First-principles data

With HSE06, we obtain for GeP (space group R-3m) a calculated least direct gap of 1.52 eV, a calculated band gap with spin-orbit coupling of 0.25 eV and a calculated least direct gap with spin-orbit coupling of 1.52 eV. In the lab, GeP (C2/m) shows a band gap of 0.9 eV.
With r²SCAN, we obtain for ZnSnF6 (space group P-31c) a bulk over shear modulus of 1.32, a longitudinal sound speed of 4.03 km/s, a transverse sound speed of 2.48 km/s, a mean sound speed of 2.73 km/s, a Debye temperature of 347 K and a minimum lattice thermal conductivity of 0.91 W/(m K).
With HSE06, we obtain for the (Au_Si–Li_i) defect complex in Si a binding energy (positive if they attract) (Fermi level at the valence band's top) of 0.11 eV, a binding energy (positive if they attract) (Fermi level at mid-gap) of 0.60 eV, a binding energy (positive if they attract) (Fermi level at the conduction band's bottom) of 1.16 eV and a binding energy (positive if they attract) (between neutral defects) of 1.18 eV.
With HSE06, we obtain for the (Ga_Mg–N_O) defect complex in MgO a binding energy (positive if they attract) (Fermi level at mid-gap) of 1.18 eV, a binding energy (positive if they attract) (Fermi level at the conduction band's bottom) of -0.12 eV and a binding energy (positive if they attract) (between neutral defects) of 4.65 eV.
Calculations on SrTiAsF (space group P4/nmm) with r²SCAN yield a formation energy of -2.27 eV/atom.
Calculations on InAg2NaF8 (space group I422) with r²SCAN yield a mean Bader charge (Na) of 0.91 e, a mean Bader charge (Ag) of 1.28 e, a mean Bader charge (In) of 2.23 e and a mean Bader charge (F) of -0.71 e.
With r²SCAN, we obtain for the (B_Si–Hf_Si) defect complex in α-quartz SiO2 (space group P3_221) (remark: the host may rearrange around B_Si–Hf_Si(+1)) a transition level above valence band (+1/0) of -0.18 eV.
With r2SCAN+rVV10, we obtain for the (10-17) surface of TlYTe2 (space group R-3m) a surface energy of 0.43 J/m2.
Calculations on CaPdUSe3 (space group P21/m) with r²SCAN yield a magnetisation of 0.19 T and a spin polarisation at Fermi level of 70 %.
With r2SCAN with hybrid band edges, we obtain for the a-Ca2Ga2O5/Si insulator-semiconductor interface (remark: a learned potential made the glass; this method failed its lab check) an electron barrier of 0.701 eV and a hole barrier of 3.503 eV.
With r²SCAN, we obtain for GaCuRh2 (space group Fm-3m) a unscreened plasma energy of free electrons of 6.13 eV, a lowest plasmon of 16.77 eV, a plasmonic quality −ε1/ε2 at 633 nm of 0.10, a sunlight absorbed by an opaque piece of 38 %, a daylight through a 10 nm film of 25 % and a mean interband ε2 from 800 to 2500 nm of 25.
Calculations on Al2ZnZr3 (space group P4/mmm) with r²SCAN yield a states at the Fermi level of 0.93 per eV per atom.
With r2SCAN+rVV10, we obtain for ThTb3K3Se8 (space group R-3m) a hole mass (in the ab plane) of 0.66 m_e and a hole mass (along c) of 8.8 m_e.
With HSE06, we obtain for LiNaBi2Te4 (space group P2/m) a calculated band gap of 1.61 eV.
Calculations on InAlAs2(001) covered by Ni2Si with r2SCAN with HSE06 band edges (remark: this method failed a lab check: a barrier's change between two contacts on one III–V crystal; this method failed a lab check: a barrier's change between two nitrides or other such compounds on Si or Ge) yield an electron barrier of 0.63 eV and a hole barrier of 0.73 eV.
Calculations on GdIr3Sn2 (space group P6mm) with r²SCAN yield a density of 13.43 g/cm³, an energy above competing phases of 74 meV/atom, a cohesive energy of 5.81 eV/atom and a states at Fermi level of 0.23 per eV per atom.